According to r2SCAN+rVV10, NaSnCl3 (space group R3c) has a maximum thickness-extensional electromechanical coupling k_t² of 37.3 %, a maximum longitudinal piezoelectric constant e33 of 0.96 C/m², a largest transverse piezoelectric stress coefficient e31,f of a film clamped in plane of 0.63 C/m², a highest thin-film figure of merit for energy harvesting (e31,f²/ε) of 3.1 GPa, a hydrostatic piezoelectric coefficient dh of 60.1 pC/N and a minimum principal strain per unit electric field along the polar axis of 15.1 pC/N.
According to DFT-HSE06, TbScTa2O8 (space group P2) (remark: 4f levels left out) has a calculated band gap Eg of 5.85 eV.
At the DFT-r2SCAN level, CaSn intermetallic (space group Cmcm) shows a N(E) within ~0.2 eV of EF of 0.425 states/eV per atom, an average Fermi velocity of 4.341 10⁵ m/s, a free-carrier plasma energy averaged over all directions of 2.828 eV and a ρ × λ (directional average) of 33.89 10⁻¹⁶ Ω m².
According to DFT-r2SCAN, UNi2P2 (space group I4/mmm) (remark: the crystal is unstable) has an energy released on reaction with ice of 1.10 eV per molecule.
According to r2SCAN+rVV10, YScPd2 (space group Fm-3m) has an E_f of -0.86 eV/atom.
Experiment gives In0.75Ga0.25P (P63mc) a band gap of 1.6 eV (nanostructure, 10 K, photoluminescence assigned to band-to-band emission). At the DFT-HSE06 level, In3GaP4 (space group Pm) shows a calculated band gap Eg of 1.45 eV.
According to DFT-HSE06, Tl2TeO3 (space group P2_1/c) has a calculated direct band gap of 2.68 eV and a calculated Eg^SOC of 2.54 eV.
According to WC, ordered Mg0.5Zn0.5Se (space group P3m1) has a conduction-band effective mass of 0.13 m_0.
At the DFT (LDA) level, ordered AlP0.5As0.5 (space group P-4m2) ((001)-plane biaxial strain: +1.5%) shows a V/N of 21.4 A^3/atom.
According to PBE+D3(BJ), a sheet of NbS2 (space group P63/mmc) (5 layers) has a cleavage energy of 0.64 J/m2.
According to DFT-r2SCAN, Na2InSb (sodium indium antimonide) (space group I4/mmm) has a V/N of 25.8 A^3/atom.
According to DFT-PBEsol, W2MoSi6 (tungsten molybdenum silicide) (space group C222) has an E_f of -0.45 eV/atom.